First-principles data

| formula | method | mean lattice thermal conductivity at 300 K [W/(m K)] | lattice thermal conductivity across the c axis at 300 K [W/(m K)] | lattice thermal conductivity along the c axis at 300 K [W/(m K)] | mean lattice thermal conductivity at 300 K with a single isotope of each element [W/(m K)] | experiment |
|---|---|---|---|---|---|---|
| chalcopyrite CuInTe2 | PET-OMat-S (machine-learned potential) | 6.036 | 6.106 | 5.896 | 6.101 | thermal conductivity 4.9 W/(m K) (chalcopyrite, 300 K), thermal conductivity 5.9 W/(m K) (300 K, less the electrons' part, lattice part) |